At the r2SCAN+rVV10 with HSE06 band edges level, I-42d AgAlS2(101) on I-42d AgGaS2(101) (remark: not checked against measurements) shows a valence offset (film less substrate) of -0.31 eV and a conduction offset (film less substrate) of 0.61 eV. According to HLE17, B4CO4 (I-4) (at 2.5 GPa) has a calculated band gap of 6.77 eV. According to r2SCAN, Ag2CuSbS4 (I-42m) has an electrons per atom (filled shells, Sb 5p) of 2.4, an electrons per atom (filled shells, S 3p) of 4.8 and a band centre from the Fermi level (filled shells, S 3p) of -3.72 eV. According to HSE06, C8H10BrNO (P-1) has a calculated least direct gap of 3.71 eV and a calculated band gap with spin-orbit coupling of 3.60 eV. According to r2SCAN, Ru3Ti2Sb2 (R3m) has a shear modulus of 92.8 GPa, a Young's modulus of 240 GPa, a Poisson ratio of 0.29, a density of 9.08 g/cm³, a hydrostatic bulk modulus of 193 GPa and a universal anisotropy index of 0.03. At the r2SCAN level, Y5TeS4 (C2/m) shows a states at the Fermi level per eV per atom of its element (Y 4d) of 0.75, a states at the Fermi level per eV per atom of its element (Te 5s) of 0.009, a states at the Fermi level per eV per atom of its element (Te 5p) of 0.086 and a states at the Fermi level per eV per atom of its element (S 3p) of 0.073. According to HSE06, NaKRbBP2 (C2/m) has a calculated least direct gap of 2.76 eV and a calculated band gap with spin-orbit coupling of 2.59 eV. According to r2SCAN, Hf3AgCa3F20 (P6_3/m) has a mean Bader basin volume (Ag) of 15.4 Å³, a mean Bader basin volume (Ca) of 11.6 Å³, a mean Bader basin volume (Hf) of 9.4 Å³ and a mean Bader basin volume (F) of 15.9 Å³. According to r2SCAN, AuRhBa2 (P2_1/m) has a plasma frequency of 1.54 eV, a rms Fermi velocity of 4.13 ×10⁵ m/s, a resistivity times mean free path of 91.0 ×10⁻¹⁶ Ω m², a lowest plasma frequency of 1.16 eV, a highest plasma frequency of 2.04 eV and a resistivity times mean free path along best axis of 53.4 ×10⁻¹⁶ Ω m². In the lab, Fe2GeO4 (Fd-3m) shows an ordered moment of 4.05 μB (for Fe, 1.8 K, neutron powder diffraction). According to r2SCAN+U, spinel Fe2GeO4 has a largest atomic moment of 3.48 μB, a magnetisation of 0.00 T and a lead of parallel spins over the best other order of -3 meV per magnetic atom. According to r2SCAN, NbCr2Sr3O9 (P-3m1) has a mean spins with what they induce (Cr) of 2.42 μB. According to HSE06, Sb2Te2S (R-3m) has a calculated least direct gap of 0.33 eV. At the PBEsol level, Al4Mo (R-3m) shows a volume of 15.9 Å³ per atom. According to r2SCAN+rVV10 shifted to the HSE06 gap, (H3O)NO3·2H2O (P2_12_12_1) has a refractive index at long wavelengths of 1.54, an electronic permittivity of 2.36, a refractive index at 589 nm of 1.55, a birefringence at long wavelengths of 0.162, a birefringence at 589 nm of 0.172 and a Abbe number of 53. At the r2SCAN level, Pd3MnSr2As4 (P-4m2) shows an energy of formation of -0.84 eV per atom. At the r2SCAN level, Zn2Rh3Ba (P6/mmm) shows an energy of formation of -0.35 eV per atom. According to HSE06 + SOC, hole carriers in Cd3O2S (Cc) has a highest power factor over relaxation time (300 K) of 7.6 ×10¹⁰ W/(m K² s), a highest power factor over relaxation time (600 K) of 24 ×10¹⁰ W/(m K² s) and a highest power factor over relaxation time (900 K) of 36 ×10¹⁰ W/(m K² s). At the r2SCAN+rVV10 with HSE06 band edges level, a film of InAs(110) [F-43m] on HfS3(001) [P2_1/m] shows a valence offset (film less substrate) of 0.64 eV and a conduction offset (film less substrate) of -1.01 eV. According to r2SCAN+rVV10, Pm-3m ScAl3(100) on P42/nmc HfO2(001) (remark: this method failed a lab check: work of separation) has a work of separation of 1.41 J/m². At the r2SCAN with HSE06 band edges level, an oxygen interstitial (O_i) in SnMg6O8 (Fm-3m) (remark: further charges may be stable; The perfect crystal gains by a distortion that a defect or a carrier set off in another calculation, so it is probably unstable at 0 K, and these numbers are for the undistorted form) shows a transition level above valence band (+2/0) of 0.79 eV, a transition level below conduction band (+2/0) of 4.78 eV, a transition level above valence band (0/-1) of 4.09 eV, a transition level below conduction band (0/-1) of 1.49 eV, a transition level above valence band (-1/-2) of 4.83 eV and a transition level below conduction band (-1/-2) of 0.74 eV. According to r2SCAN, WTi2B6 (P6/mmm) has a resistivity times mean free path along worst axis of 9.57 ×10⁻¹⁶ Ω m². According to r2SCAN, Sn4Pt4Ba3 (I-43m) has a calculated band gap of 0.00 eV. In experiments on CsBrF6 (R-3), the volume is 17.48 Å³/atom (diffraction). At the PBEsol level, CsBrF6 (R-3) shows a volume of 18.4 Å³ per atom. According to r2SCAN, RuTi3Bi6O18 (P1) has a density of 8.17 g/cm³.